Simulation summary

[optB86b-vdW] AlBNP [No. 25], +1.2% strain applied along the [001] axis: near-Fermi-level density of states (DOS, window half-width ≈ 0.2 eV) = 0.173 states/eV per atom, average electron speed at the Fermi level = 8.086 10⁵ m/s
[r2SCAN+rVV10] P63/mmc Ru(0001) on Pm-3m YbHg(111): W_sep = 2.73 J m⁻², minimum distance across the interface d_min = 2.80 angstrom, work function difference (film minus the substrate) = 1.67 eV
[DFT-r2SCAN] SnZrRu2 [No. 123]: solar-weighted absorptance of an optically thick sample = 50 %, luminous transmittance of a 10 nm thick film = 21 %, energy width ΔE of the hyperbolic window = 0.00 eV, mean imaginary part of the interband dielectric function from 800 to 2500 nm = 23
[strained cells' stresses (r2SCAN+rVV10)] ordered In0.5Al0.5Sb [No. 122], temperature: 600, bands: hse06, carriers: holes, doping: 19: longitudinal elastic stiffness given to AMSET = 88 GPa
[DFT-r2SCAN] Co2CaBP [No. 107]: L* value = 77, CIE 1976 a* coordinate = -6, CIELAB b* = 15, chroma (C*ab) = 17
[DFT-r2SCAN] Zn7P10 [No. 43] (remark: signs depend on the cell's orientation): piezo constant e15 = -0.09 C/m², piezo constant e24 = -0.17 C/m², piezo constant e31 = 0.10 C/m², piezo constant e32 = -0.16 C/m², piezo constant e33 = -0.51 C/m²
[DFT-r2SCAN] Zn3Rh4Ti [No. 139]: product of resistivity and electron mean free path along the least favourable axis = 13.9 ×10⁻¹⁶ Ω m²
[r2SCAN with HSE06 band edges] Hf2CuLaN4 [No. 63], vanadium atom occupying a Hf lattice site: number of unpaired electrons per defect of charge +1 = 0.00, number of unpaired electrons per defect of charge 0 = 1
[DFT-r2SCAN] Ba3SiO [No. 148]: volume per atom = 34 Å3/atom
[r2SCAN+rVV10] P4/mmm TiAl(001) on Fm-3m TaC(100): W_sep = 4.12 J m⁻², minimum distance across the interface d_min = 2.12 angstrom, work function difference (film minus the substrate) = 1.01 eV
[DFT-r2SCAN] In2Cu3Ge [No. 191], cell parameters taken from Ni3In2Ge: lowest optical-branch frequency at the BZ center (negative for an imaginary mode) = 66.91 cm⁻¹
[r2SCAN + spin-orbit coupling] β-copper monoiodide [No. 186]: intrinsic a-axis thermopower at 900 K = -594 uV/K, intrinsic Scc(900 K) = -663 uV/K
[r2SCAN+rVV10] NiTaTe5 [No. 63]: L* value = 72, CIE 1976 a* coordinate = 2, CIELAB b* = 7, chroma (C*ab) = 7
[DFT-r2SCAN] Zr5CSb3 [No. 193]: interband ε2 at 0.5 eV = 67, interband ε2 at 0.75 eV = 41, interband ε2 at 1 eV = 32, interband ε2 at 1.25 eV = 24, interband ε2 at 1.5 eV = 24, interband ε2 at 2 eV = 22
[DFT-HSE06] rock-salt SrO [Fm-3m]: calculated Eg = 4.8 eV; vs lab value: band gap 6.0 eV (NaCl type, approximate)
[DFT-r2SCAN] Ni3P [I-4], +1.2% uniaxial strain along [001]: volume per atom = 11 Å3/atom; vs lab value: unstrained Ni3P (I-4): volume 10.98 Å³/atom (diffraction)
[DFT-HSE06] UIrSi [Pnma]: magnetic moment per atom = 0.7 μB per atom
[DFT-r2SCAN] ZnPdTi [No. 194]: volume per atom = 15 Å3/atom
[DFT-r2SCAN] Au3LaCa2 [No. 65]: Re(ε) at 633 nm = -8.2, imaginary part of the dielectric function at 633 nm = 7.9
[DFT-r2SCAN] KSmP4O12 [C2/c] (remark: 4f levels left out): distance to the convex hull = 0.0 meV per atom, ρ = 3.48 g cm⁻³
[DFT-HSE06] InZnBr3 [P1], neutral Zn-on-In antisite (site 2 of 2), 30-atom cell: calculated maximum gap around the Fermi energy = 1.561 eV, calculated ε(lowest unoccupied) − ε(highest occupied) = 1.281 eV, total magnetization of the cell = 1 μB, largest local magnetic moment (spin contribution) = 0.362 μB
[r2SCAN+rVV10] Hf3Te2 [No. 139], two-dimensional crystal, 1L: energy of cleavage = 0.5 J m⁻²
[r2SCAN + spin-orbit coupling] NiBaN3 [No. 12] (remark: The undoped crystal's own electrons and holes change the coefficient by 10 μV/K or more up to 10¹⁹ per cm³ at 600 K and up to 10²⁰ at 900 K, and the second set's often at heavier doping and lower temperature too. Those values, of which some even have their sign reversed, hang on the gap, and on giving electrons and holes the same relaxation time. r2SCAN usually makes a gap too narrow. HSE06 gives these bands a gap of 1.66 eV; The holes are so heavy that they may hop rather than move in bands, which the calculation assumes): intrinsic Seebeck coefficient at 300 K = -160 uV/K, intrinsic Seebeck coefficient at 600 K = -98 uV/K, intrinsic Seebeck coefficient at 900 K = -56 uV/K
[PBEsol against the same mixture relaxed again] ordered BeTe0.5Se0.5 [No. 122], compare: mixture: PBEsol decomposition energy ΔE_decomp (compound minus competing-phase mixture) = 23 meV per atom